| compound | space group | case | theory | remark | result | experimental value |
|---|---|---|---|---|---|---|
| non-crystalline 52.7B2O3–35.1SiO2–12.2CaO (mol%) | - | - | r2SCAN+rVV10 | a learned potential made the glass | average Born dynamical charge of boron 2.23 e; average Born dynamical charge of calcium 2.39 e; average Born dynamical charge of oxygen -1.58 e; average Born dynamical charge of silicon 3.27 e | - |
| Ca3BiO3Cl3 | Pnma | - | r²SCAN | - | r.m.s. amplitude of vibration of calcium parallel to the a axis at 298 K 0.108 Å; rms displacement of Ca along the b axis at 298 K 0.131 Å; root mean square atomic displacement (Ca, ∥ c, 298 K) 0.128 Å; r.m.s. amplitude of vibration of bismuth parallel to the a axis at 298 K 0.095 Å; rms displacement of Bi along the b axis at 298 K 0.095 Å; root mean square atomic displacement (Bi, ∥ c, 298 K) 0.095 Å | - |
| I4/mmm TiH2(101) on F-43m AlP(110) | - | - | r2SCAN+rVV10 | - | closest atomic contact across the interface 2.21 Å; interfacial dipole shift -0.312 eV | - |
| tetragonal ScGa2AlN4 | P-4m2 | - | HSE | - | computed band-gap energy 3.5 eV | - |
| trigonal BaGe4O9 (barium tetragermanate) | P321 | - | r²SCAN | - | wavenumber of the most intense Raman band 539 cm-1; percentage share of the strongest Raman line in the spectrum's area 21; Raman efficiency dS/dΩ of the most intense line 72 ×10⁻⁹ per cm per sr; summed Raman efficiency ΣS_i (all peaks) 340 ×10⁻⁹ per cm per sr; Tr(ε∞)/3 3.24 | - |
| tetragonal Al2Te5 | I4/m | conduction electrons | r2SCAN + SOC | - | peak τ-scaled power factor σS²/τ at room temperature under the constraint abs(S) ≥ 100 μV K⁻¹ 7.3 ×10¹⁰ W/(m K² s) | - |
| antifluorite magnesium silicide | - | - | PET-OMat-S (machine-learned potential) | - | V/N 22 Å³ per atom | volume 21.34 Å³/atom (diffraction) |
| orthorhombic ZrSnF6 | Cmme | - | r2SCAN+rVV10 | - | ΔHf -3.5 eV atom⁻¹ | - |
| monoclinic CuNiGe3O8 | Cm | biaxial ε∥ = -1.5%, (100) plane | PET-OMat-S (machine-learned potential) | - | lowest zone-centre optic mode frequency (negative when imaginary) 137.5 cm-1 | - |
| Cs2BH4 | P21/m | - | r2SCAN+rVV10 | - | real permittivity ε′ at 633 nm -0.01; imaginary permittivity ε″ at 633 nm 0.80 | - |
| monoclinic PtSnS4 | P2/m | at a temperature of 300 K | r2SCAN+rVV10 | - | phonon thermal conductivity 27 W/m·K; lattice thermal conductivity without isotope scattering 28 W/m·K; κph with boundary scattering for 100 nm grains 12 W/m·K; lattice component of thermal diffusivity 15 mm²/s; constant-volume heat capacity 1.76 MJ/(m³ K); heat-capacity-weighted anharmonic linewidth (% of frequency) 0.69 | - |
| tetragonal Pd2Ni | I4/mmm | ε_[001] = +2%, uniaxial | PBEsol+DMFT | - | largest paramagnetic-state d-shell local moment at long times 0.733 μ_B; largest instantaneous d-electron local moment 1.063 μ_B | - |